Calculated properties

Zn₃Mn₂Ta₆O₂₀ [P1] was studied in r2SCAN+U, where its volume equals 11.9 Å³/atom.
Within PBEsol, CoPd₂PtSe₆ [R3̄] is found to have a volume of 18.6 Å³/atom.
Within r2SCANh+SOC, CaPbTe₂ [Cmmm] is found to have a volume of 33.6 Å³/atom.
Within bond-order (force field), hexagonal ZnTe [P6₃mc] ((112̄0) plane strained biaxially by +3%) is found to have a volume of 28.3 Å³/atom. Experiment gives unstrained ZnTe (P63mc) a volume of 27.59 Å³/atom (diffraction).
Ag₂BiAlSe₄ [C2/m] was studied in PBEsol, where its volume equals 21.5 Å³/atom.
ScMg₂Ag [F4̄3m] was studied in r2SCAN, where its volume equals 20.1 Å³/atom.
Within r2SCAN, Pd₄PtSn [Cmmm] is found to have a volume of 15.7 Å³/atom.
Within r2SCAN+rVV10, Fr₂InAmI₆ [Fm3̄m] is found to have a volume of 48.3 Å³/atom.
CaAu₂Zn₂ [I4/mmm] was studied in r2SCAN, where its volume equals 20.1 Å³/atom.
Within r2SCAN+rVV10, Ag₂GaSbSe₄ [I4̄] is found to have a volume of 27.4 Å³/atom.
Within PBEsol, CsUAgSe₃ [Cmcm] is found to have a volume of 29.1 Å³/atom. In experiments on it, the volume is 29.85 Å³/atom (153 K, diffraction).
Within B3LYP, Li₂Ti₃Pt₂CuAl₃ [Imm2] is found to have a volume of 15.2 Å³/atom.